Calculated properties

* alpha-O (#12), initial structure: C2/m: HSE06+D3(BJ) volume per atom 18.7 Å3/atom
* Hf2MoO6 (P-1): r2SCAN+U volume per atom 11.2 Å3/atom
* Au1 Ba1 La2 (#99): WC volume per atom 33.5 Å3/atom
* MgNi3Ge2 (P63/mmc): r²SCAN volume per atom 13.1 Å3/atom
* LaNiCd (Cmcm): r²SCAN volume per atom 22.4 Å3/atom
* Cs1 K1 O3 Sn2 (#166): r2SCAN+rVV10 volume per atom 23.6 Å3/atom
* Br2 I2 Mn1 Na2 (#65): r2SCAN+U+rVV10 volume per atom 30.5 Å3/atom
* Os2 Re1 (#63): r²SCAN volume per atom 14.2 Å3/atom
* C3 Fe1 Th1 Y2 (#123): r²SCAN volume per atom 17.1 Å3/atom
* Br2 La1 (#160): rVV10 volume per atom 33.9 Å3/atom; vs expt.: Br2 La1 (P63/mmc): volume = 33.71 Å³/atom (diffraction)
* In1 Mn3 Pd4 (#139), pressure: 8 GPa: BEEF-vdW (remark: not the ground state; doubtful: it relaxed to a cell whose proportions differ from the given one's by over 8%) volume per atom 15.3 Å3/atom
* Fr1 N1 S3 (#160): PBEsol volume per atom 28.1 Å3/atom
* Al3 Ga1 N4 (#166), [1-100] axis strained uniaxially by +0.75%: PET-OMat-S (machine-learned potential) volume per atom 8.8 Å3/atom
* Cs5 F2 H3 (#12), biaxial ε_∥ = +1.2%, (001) plane: r²SCAN volume per atom 30.3 Å3/atom
* Cu2SiO3 (Cmc21): PBEsol volume per atom 13.0 Å3/atom
* Al1 Ru9 (#187), biaxial ε_∥ = -0.5%, (11-20) plane: r²SCAN volume per atom 13.5 Å3/atom